With r2SCAN, we obtain for Gd<sub>5</sub>O<sub>12</sub>Sc<sub>3</sub> [I2<sub>1</sub>2<sub>1</sub>2<sub>1</sub>, No. 24] a bulk modulus of 151 GPa. With r2SCAN+U shifted to the HSE06 gap, we obtain for Mn<sub>6</sub>NaO<sub>24</sub>P<sub>7</sub> [P2<sub>1</sub>/m, No. 11] a refractive index at long wavelengths of 1.66, an electronic permittivity of 2.76, a refractive index at 589 nm of 1.68, a birefringence at long wavelengths of 0.015, a birefringence at 589 nm of 0.016 and a Abbe number of 67. Calculations on LaMnO<sub>6</sub>SrTa [Pc, No. 7] with r2SCAN+U yield a bulk modulus of 149 GPa. Calculations on GeLa<sub>4</sub>Pd [Pmmn, No. 59] with r2SCAN yield an electrons per atom (filled shells, La 5d) of 2.3, a band centre from the Fermi level (filled shells, La 5d) of -1.55 eV, an electrons per atom (filled shells, La 4f) of 0.2, a band centre from the Fermi level (filled shells, La 4f) of -1.38 eV, an electrons per atom (filled shells, Pd 4d) of 9.1 and a band centre from the Fermi level (filled shells, Pd 4d) of -3.39 eV. Calculations on Au<sub>4</sub>YZr [P4/mmm, No. 123] with r2SCAN yield a plasma frequency of 3.70 eV, a rms Fermi velocity of 5.80 ×10⁵ m/s, a resistivity times mean free path of 21.4 ×10⁻¹⁶ Ω m², a lowest plasma frequency of 2.46 eV, a highest plasma frequency of 4.19 eV and a resistivity times mean free path along best axis of 16.5 ×10⁻¹⁶ Ω m². With r2SCAN, we obtain for Ba<sub>2</sub>NiO<sub>5</sub>Pd [P-1, No. 2] a largest atomic moment of 0.72 μB, a magnetisation of 0.00 T and a lead of parallel spins over the best other order of -5 meV per magnetic atom. Calculations on Bi substituting for S (next to 1 Sb) in a sheet of SbS2 (1 in 20) with PBEsol yield a computed widest gap near the Fermi level of 0.691 eV and a computed gap between filled and empty levels of 0.038 eV. Calculations on orthoferrite TbFeO<sub>3</sub> with HSE06 yield an electronic permittivity of 5.00, a refractive index of 2.24, a birefringence of 0.049, a reflectance below the gap of 0.146 and an electronic polarisability of 7.74 Å³ per formula unit. Measurements on it find an electronic permittivity of 4.79 (orthorhombic perovskite, single crystal, along b, 300 K, infrared reflectivity fit). Calculations on Br<sub>2</sub>CuFRb [P2<sub>1</sub>/m, No. 11] with r2SCAN+rVV10 yield an energy above hull of 52 meV/atom, a cohesive energy of 3.23 eV/atom and a density of 4.44 g/cm³. Calculations on Co<sub>2</sub>FeSb<sub>2</sub>Sc [Pmn2<sub>1</sub>, No. 31] with r2SCAN yield an electrons per atom (filled shells, Sb 5s) of 1.6, a band centre from the Fermi level (filled shells, Sb 5s) of -10.07 eV, an electrons per atom (filled shells, Sb 5p) of 3.8 and a band centre from the Fermi level (filled shells, Sb 5p) of -3.62 eV. With MACE-MPA-0 (machine-learned potential), we obtain for CoInRh<sub>2</sub> [Fm-3m, No. 225] a bulk modulus of 175 GPa. With r2SCAN, we obtain for IrLa<sub>8</sub>Pt<sub>2</sub>Ru [P2/m, No. 10] a field gradient Vzz (Ru) of 7.92 ×10²¹ V/m², a field gradient's asymmetry (Ru) of 0.90, a quadrupole coupling size (Ru) of 88.1 MHz and a highest NQR line (Ru) of 23.7 MHz. Calculations on RbSbSr [Pnma, No. 62] with r2SCAN+rVV10 yield an energy of formation of -0.98 eV/atom. Calculations on C<sub>3</sub>Cr<sub>2</sub>Mn<sub>4</sub>Zn<sub>3</sub> [C2/c, No. 15] with r2SCAN yield a states at the Fermi level per eV per atom of its element (Cr 3d) of 0.55, a states at the Fermi level per eV per atom of its element (Mn 3d) of 0.31, a states at the Fermi level per eV per atom of its element (Zn 3d) of 0.005 and a states at the Fermi level per eV per atom of its element (C 2p) of 0.059. Calculations on BBrO<sub>3</sub>Sr<sub>2</sub> [P-3m1, No. 164] with r2SCAN yield a hole mass (in the ab plane) of 1.1 m_e. With r2SCAN+rVV10, we obtain for titanium aluminide (110) on top of magnesium antimonate (100) (remark: this method failed a lab check: work of separation) a work of separation of 3.69 J/m². Calculations on 1T-hafnium disulfide [P-3m1, No. 164] with rev-vdW-DF2 yield an energy relative to the Fd-3m structure of -10.26 meV/atom. With r2SCAN, we obtain for the (110) surface of SnCoGe [F-43m] (10.4 Å film) a mean distance to the nearest neighbour of 2.497 Å, a distance between the film's outermost nuclei of 8.690 Å and a shortest distance between two atoms of 2.385 Å. With r2SCAN+rVV10 with HSE06 band edges, we obtain for KHoS<sub>2</sub>(0001) covered by yttrium disilicate (110) (remark: 4f levels left out) a valence offset (film less substrate) of -4.42 eV and a conduction offset (film less substrate) of -0.985 eV. With r2SCAN, we obtain for Sc6Sn2Si [P-62m] a mean interband ε2 from 800 to 2500 nm of 19. With PBEsol, we obtain for Ga<sub>4</sub>S<sub>4</sub>SeTe [Imm2, No. 44] (remark: doubtful: the k-mesh, or the interpolation on it, may be too coarse) a mean linear thermal expansion coefficient at 300 K of 8.816 10⁻⁶/K and a mean Grüneisen parameter at 300 K of 0.484. With HSE06, we obtain for Al2S3 [Pbcn] a lowest optical phonon at the zone centre (negative if imaginary) of 124.7 cm⁻¹. Calculations on the silicon vacancy (VSi) in HgMgP<sub>4</sub>Si<sub>2</sub> [I-4, No. 82] (2d site at (0, 0.5, 0.75)) with r2SCAN with HSE06 band edges (remark: further charges may be stable) yield a transition level above valence band (+2/0) of 0.79 eV, a transition level below conduction band (+2/0) of 1.41 eV, a transition level above valence band (0/-1) of 1.64 eV, a transition level below conduction band (0/-1) of 0.56 eV, a transition level above valence band (-1/-2) of 1.93 eV and a transition level below conduction band (-1/-2) of 0.27 eV. Calculations on CrGaMnNb [F-43m, No. 216] with r2SCAN yield a mean Bader basin volume (Nb) of 15.0 Å³, a mean Bader basin volume (Cr) of 12.2 Å³, a mean Bader basin volume (Mn) of 13.3 Å³ and a mean Bader basin volume (Ga) of 14.7 Å³. Calculations on Ba<sub>4</sub>Bi<sub>2</sub>O [I4mm, No. 107] with HSE06 yield a computed least direct gap of 1.07 eV. Calculations on BaCrO<sub>6</sub>Se [C2, No. 5] with r2SCAN and HSE06 yield an elastic constant (C44) of 35.8 GPa, an elastic constant (C55) of 39.7 GPa, an elastic constant (C66) of 42.0 GPa, an elastic constant (C15) of 19.8 GPa, an elastic constant (C25) of -19.3 GPa and an elastic constant (C35) of 2.6 GPa. Calculations on C<sub>3</sub>NY<sub>8</sub> [R-3m, No. 166] with r2SCAN+rVV10 yield a net moment of 0.11 μB/atom. With r2SCAN, we obtain for K3Cu2MgCl9 [P-3m1] an energy of formation of -1.60 eV/atom. With r2SCAN, we obtain for Ag<sub>4</sub>Ca<sub>3</sub>Mg<sub>2</sub> [C2/m, No. 12] a states at the Fermi level per eV per atom of its element (Ca 3d) of 0.53 and a states at the Fermi level per eV per atom of its element (Ag 4d) of 0.028. With r2SCAN, we obtain for Rb<sub>2</sub>TiO<sub>3</sub> (rubidium metatitanate) [Cmcm, No. 63] an electron mass (along c) of 1.1 m_e, an electron mass (along a) of 2.9 m_e and an electron mass (along b) of 6.3 m_e. Calculations on a (0001)-oriented ordered GaSe<sub>0.5</sub>S<sub>0.5</sub> surface [P3m1, No. 156] with band alignment in G0W0 (on r2SCAN's bands) (remark: from the mean of two unlike faces) yield a surface ionisation energy by G0W0 of 5.99 eV and a surface electron affinity by G0W0 at the most stable face of 3.97 eV. With HSE06, we obtain for BaF<sub>6</sub>Pd<sub>2</sub> [I4/mmm, No. 139] a computed least direct gap of 2.61 eV.